Formula	Space group	Case	Theory	Remark	Result	expt.
KMo3S3	#176	-	DFT (r2SCAN)	-	L* (CIELAB colour) 66; CIE 1976 a* coordinate 0.00; CIE b* -9; CIELAB chroma 9	-
Ta2O5	Cmmm	at 6 GPa	optPBE-vdW	-	atomic volume 13.8 Å^3/atom	Ta2O5 (Pmmm) at ambient pressure: volume = 12.73 Å³/atom (diffraction)
Ni2AlSe4	R-3m	-	r2SCAN+rVV10	-	calculated band gap 0.14 eV	-
Mo2Ga2C	#194	Al_Mo, dopant: Al, 8.33%	DFT (r2SCAN)	-	unit-cell parameter a 3.045 Å; cell length c 17.95 Å; avg. dopant–NN distance (3 neighbors) 2.125 Å; per-atom volume change ΔV/V0 -0.024 %	-
P63/mmc Ti(10-10) on I4/mcm BaTe2(100)	-	-	r2SCAN+rVV10 with HSE06 band edges	this method failed a lab check: a barrier's change between two metals on one substrate	n-SBH 0.648 eV; p-SBH 0.431 eV	-
VPd3	#59	-	DFT (r2SCAN)	-	net magnetization 0.00 μ_B/atom	-
Ca2Ir3PdSn4	#115	-	DFT (r2SCAN)	-	resistivity × MFP, worst axis 34.7 ×10⁻¹⁶ Ω m²	-
Sc2Zr2O7	Fd-3m	-	DFT-PBEsol	-	lowest optical phonon frequency at Γ (imaginary shown as negative) -141.0 cm⁻¹	-